First-principles data

Ga5Ge (Cmmm), (100) surface, 11.7 Å film | HSE06 (remark: doubtful) | DOS near EF (about ±0.2 eV): 0.355 states/eV per atom
TaAu2 (P63/mmc), on the lattice of TaRh2 | LDA | DOS near EF (about ±0.2 eV): 0.544 states/eV per atom
Ti2TaNbN4 (I4/mmm), (100) surface, 10.8 Å film | PBEsol | DOS near EF (about ±0.2 eV): 0.430 states/eV per atom
Co2Si (Fm-3m, No. 225) | LDA (VWN) | DOS near EF (about ±0.2 eV): 1.535 states/eV per atom | Fermi velocity averaged over the Fermi surface: 2.897 10⁵ m/s | spin polarisation near the Fermi level: -21.85 % | maximum local spin moment: 0.166 μB
cubic Mn3Ga (Fm-3m, No. 225) | r²SCAN | DOS near EF (about ±0.2 eV): 0.592 states/eV per atom | Fermi velocity averaged over the Fermi surface: 4.000 10⁵ m/s | spin polarisation near the Fermi level: -9.01 % | maximum local spin moment: 3.877 μB [measured: Mn3Ga (I4/mmm): ordered moment = 2 μB (powder, for Mn, neutron diffraction)]
Pd8TeS (P-4, No. 81), shear strain of +1.5% between the [110] and [001] directions | r²SCAN+SOC | DOS near EF (about ±0.2 eV): 0.459 states/eV per atom
ZrCoSi (P4/nmm, No. 129) | r²SCAN+rVV10 | DOS near EF (about ±0.2 eV): 0.727 states/eV per atom
RhCu2Al4 (Cmmm, No. 65) | r²SCAN | DOS near EF (about ±0.2 eV): 0.234 states/eV per atom | polycrystalline shear modulus in the Voigt-Reuss-Hill approximation: 90.46 GPa | polycrystalline Young's modulus (Hill): 223.7 GPa | Poisson's ratio (Voigt–Reuss–Hill average): 0.236 | isotropic aggregate VP: 6.827 km s⁻¹ | polycrystalline transverse sound velocity: 4.010 km s⁻¹
Hf2CoGe (P21/m, No. 11) | AM05 | DOS near EF (about ±0.2 eV): 0.930 states/eV per atom
FeRh4AuGa2 (P4/mmm), +3% biaxial strain in the (001) plane, other dimensions held | PBEsol | DOS near EF (about ±0.2 eV): 0.702 states/eV per atom | spin polarisation near the Fermi level: -13.76 % | maximum local spin moment: 3.153 μB | magnetocrystalline anisotropy energy E_MCA (positive favors an easy axis): 0.074 meV per atom | volumetric magnetocrystalline anisotropy Kmc (positive for easy axis, negative for easy plane): 0.803 MJ/m³ | mL (most magnetic element): 0.067 μB
Ge3S3Se2Te (P3m1, No. 156), same cell size and shape as Hf3S3Se2Te | LDA | DOS near EF (about ±0.2 eV): 0.461 states/eV per atom
BaAg2GaGe, (100) thin film, ≈9-Å-thick layer, indices in the ordered crystal's lattice basis | PBEsol | DOS near EF (about ±0.2 eV): 0.607 states/eV per atom
V4AuSiC2 (P-6m2, No. 187) | HISS | DOS near EF (about ±0.2 eV): 0.304 states/eV per atom
RuAu4Cu3 (Pmmm, No. 47) | HISS | DOS near EF (about ±0.2 eV): 0.246 states/eV per atom
LiCu6Ge (P-6m2) | HISS | DOS near EF (about ±0.2 eV): 0.193 states/eV per atom
Au8Ge (I4/mmm) | WC (remark: doubtful) | DOS near EF (about ±0.2 eV): 0.322 states/eV per atom
AuAlO2 (I-42d, No. 122) | r²SCAN | DOS near EF (about ±0.2 eV): 0.385 states/eV per atom
YNi (Cmcm, No. 63) | r²SCAN | DOS near EF (about ±0.2 eV): 0.715 states/eV per atom | Fermi velocity averaged over the Fermi surface: 3.891 10⁵ m/s
Pt2CuAl (Pmmm) | r²SCAN | DOS near EF (about ±0.2 eV): 0.223 states/eV per atom | Fermi velocity averaged over the Fermi surface: 8.927 10⁵ m/s | polycrystalline shear modulus in the Voigt-Reuss-Hill approximation: 81.35 GPa | polycrystalline Young's modulus (Hill): 217.0 GPa | Poisson's ratio (Voigt–Reuss–Hill average): 0.333 | isotropic aggregate VP: 4.738 km s⁻¹
Ca2FeMoO6 (I4/m, No. 87), same cell size and shape as Sr2FeMoO6 | PBEsol | DOS near EF (about ±0.2 eV): 0.218 states/eV per atom | spin polarisation near the Fermi level: -100 % | maximum local spin moment: 3.697 μB [measured: unstrained Ca2FeMoO6 (P21/c): ordered moment = 4 μB (for Fe, neutron diffraction)]
Nb2PtPd3 (Pmm2) | optB88-vdW | DOS near EF (about ±0.2 eV): 0.641 states/eV per atom
Ti4CO5(100) surface (C2/m, No. 12), 18.3 Å slab | r²SCAN | DOS near EF (about ±0.2 eV): 0.335 states/eV per atom
Y3NbRu4(110) surface (P4/mmm, No. 123), 11.6 Å slab | HISS | DOS near EF (about ±0.2 eV): 0.413 states/eV per atom
Nb4InC2P(11-20) surface (P-6m2, No. 187), 8.0 Å slab | HSEsol | DOS near EF (about ±0.2 eV): 0.449 states/eV per atom